DFT results

Crystal; Symmetry; System; experiment; Method; Remark; Result
tetragonal Sr6N2Te3; I4/mmm; p-type conduction; -; r2SCAN+SOC; The undoped crystal's own electrons and holes change the coefficient by 10 μV/K or more up to 10¹⁸ per cm³ at 900 K, and the second set's often at heavier doping and lower temperature too. Those values hang on the gap, and on giving electrons and holes the same relaxation time. r2SCAN usually makes a gap too narrow. HSE06 gives these bands a gap of 1.59 eV; "S (900 K, doping 1e+18 cm⁻³) 403 μV K⁻¹; S (900 K, doping 1e+19 cm⁻³) 581 μV K⁻¹; S (900 K, doping 1e+20 cm⁻³) 390 μV K⁻¹; S (900 K, doping 1e+21 cm⁻³) 202 μV K⁻¹"
NiAl2O4; Imma; -; -; r2SCAN+U; -; "dν/dP of the highest-wavenumber mode 4.5 cm-1/GPa; Grüneisen constant of the highest-frequency vibration 1.19; γ_min for phonon modes with ω ≥ 50 cm-1 -0.02; B0 207 GPa"
La5AlSi2; I4/mcm; -; -; r²SCAN; -; EFG Vzz (Si) 2.68 ×10²¹ V/m²
monoclinic Zr3Rh7Si4; C2/m; inner-shell 3d electrons of Zr atoms, reference: zirconium, in space group 194; -; r²SCAN; -; "core-electron binding energy (CEBE) measured from the Fermi level 179.57 eV; core-level ΔEb 0.77 eV; initial-state core-level shift 0.67 eV; relaxation contribution to the binding energy shift 0.10 eV"
orthorhombic BaZrO3; Imma; -; -; GGA-PBEsol; -; ω_max(Γ) of the simulation cell 790.0 cm-1
PbSbO2Cl; Cmcm; -; density = 7.02 g/cm³ (nadorite, single crystal, measured specific gravity), a = 5.603, b = 12.245, c = 5.448 Å (on the paper's own axes); r²SCAN; -; "volumetric mass density 6.934 g/cm3; avg. NN distance rNN 2.394 angstrom; unit cell dimension a 5.632 angstrom; b lattice parameter 12.36 angstrom; c 5.457 angstrom; avg. distance from Cl to its 16 NNs 3.508 angstrom"
triclinic C14H12ClIN2O4; P-1; -; -; r2SCAN+rVV10; -; "average Bader volume per C atom 9.0 Å³; average Bader volume per H atom 6.6 Å³; average Bader volume per O atom 15.8 Å³; average Bader volume per N atom 12.3 Å³; average Bader volume per I atom 44.4 Å³; average Bader volume per Cl atom 28.2 Å³"
rhombohedral Mo3Te5Se; R3; -; -; r2SCAN+rVV10; -; "hole effective mass mh* harmonically averaged over directions 0.658 m_e; VRH shear modulus G 23.47 GPa; E_Hill 58.50 GPa; elastic constant C11 132.3 GPa; elastic constant C12 30.09 GPa"
orthorhombic AlSiP3; Pnma; (100)-oriented surface, 11.7-Å-thick slab; -; HSEsol; doubtful: the cells may differ in a second way, such as a distortion that only some of them made, so their differences needn't come from the stated change; CBM depth below vacuum 4.9 eV
orthorhombic HfZr2IrAu2In3; Amm2; -; -; r²SCAN; -; "avg. Bader charge (Hf) 1.73 e; avg. Bader charge (Zr) 1.66 e; avg. Bader charge (Ir) -1.83 e; avg. Bader charge (Au) -1.93 e; avg. Bader charge (In) 0.22 e"
CdInVCl6; C2; -; -; r2SCAN+U+rVV10; -; "E_hull 105 meV per atom; volumetric mass density 3.34 g/cm3"
As2OS2; P1; -; -; r2SCAN+rVV10; -; V/N 21 Å³ per atom